First-principles data

tetragonal Nb2Ni [I4/mcm] was studied in r²SCAN, where its shear modulus μ equals 65.9 GPa, its E-modulus equals 178 GPa, its Poisson's coefficient ν equals 0.35, its density equals 8.69 g/cm^3, its modulus of hydrostatic compression equals 203 GPa and its A^U equals 0.29.
Within GGA-PBEsol, tetragonal SrMg2Hg2 [I4/mmm] (+0.8% biaxial strain in the (100) plane) is found to have a mean atomic volume of 25.8 Å3/atom.
Within r²SCAN, sulphohalite (Na6(SO4)2ClF) is found to have a sodium phonon band centre of 193 cm⁻¹, a sulfur phonon band centre of 684 cm⁻¹, a chlorine phonon band centre of 138 cm⁻¹, an oxygen phonon band centre of 493 cm⁻¹ and a fluorine phonon band centre of 296 cm⁻¹.
Within r²SCAN, Tutton salt Rb2Zn(SeO4)2·6H2O is found to have an elastic stiffness C11 of 36.8 GPa, an elastic stiffness C12 of 19.2 GPa, an elastic stiffness C13 of 22.4 GPa, an elastic stiffness C22 of 43.9 GPa, an elastic stiffness C23 of 15.5 GPa and an elastic stiffness C33 of 42.7 GPa.
Within r²SCAN, Hf3O [R-3c] is found to have a λ_dip (reflectance) of 540 nm and a reflectance R(λ_dip) of 45 %.
Within HSE, monoclinic NdZnB5O10 [P2_1/c] (remark: 4f levels left out) is found to have a calculated min. direct gap of 7.28 eV.
Co4Ta2O9 [P-3c1] was studied in r2SCAN+U, where its mean atomic volume equals 10.9 Å3/atom.
Within r²SCAN, tetragonal Zr2Co2In [P4/mbm] is found to have a zirconium phonon band centre of 152 cm⁻¹, a cobalt phonon band centre of 178 cm⁻¹ and an indium phonon band centre of 120 cm⁻¹.
In the lab, PtSi (Pnma) shows a work function of 4.97 eV. Within GGA-PBEsol, the (110) surface of orthorhombic PtSi [Pnma] (6.1 Å film) is found to have an E_vac − EF of 4.92 eV.
Within r2SCAN+rVV10 shifted to the HSE06 gap, orthorhombic Tl2B2S5 [Cmcm] is found to have a threshold energy for direct absorption of 1 per micrometer of 3.02 eV, a calculated excess of the optical onset over the energy gap of 0.14 eV, a threshold energy for direct absorption of 10 per micrometer of 3.38 eV, an α at 589 nm (direct transitions only) of 0.00 per μm and an ideal PCE at 0.5 μm absorber thickness (direct transitions only) of 4.3 %.
Within r2SCAN+rVV10, InOAt [Pmmn] is found to have a single-layer electron affinity of 4.23 eV, a geometric thickness of one layer (without vdW radii) of 6.40 Å, a strain ε of the layer when freed from the bulk of 0.0 %, a d_interlayer (bulk) of 9.60 Å and a shortest interlayer contact of 4.25 Å.
Within HSE, orthorhombic In3GaSbAs3 [Amm2] (+3.6% biaxial strain in the (100) plane) is found to have a calculated band gap of 0.00 eV.
Within r²SCAN, tetragonal CeEuOS2 [P4/nmm] is found to have an energy above the convex hull of 0.0 meV/atom, an atomisation energy per atom of 5.76 eV per atom and a density of 5.71 g/cm^3.
tetragonal LaYMg2 [P4/mmm] was studied in r²SCAN, where its mean Bader charge on lanthanum atoms equals 0.65 e, its mean Bader charge on yttrium atoms equals 0.93 e and its mean Bader charge on magnesium atoms equals -0.79 e.
In the lab, CrN (Fm-3m) shows an ordered moment of 2.4 μB (for Cr, in the orthorhombic phase below the Néel point, by neutron diffraction). rock-salt CrN [Fm-3m] (on the r2SCAN structure) was studied in PBEsol with its own U and V, where its spin moment of chromium equals 2.55 μB.
CsKPdH6 [F-43m] was studied in r²SCAN, where its me* equals 0.80 mₑ.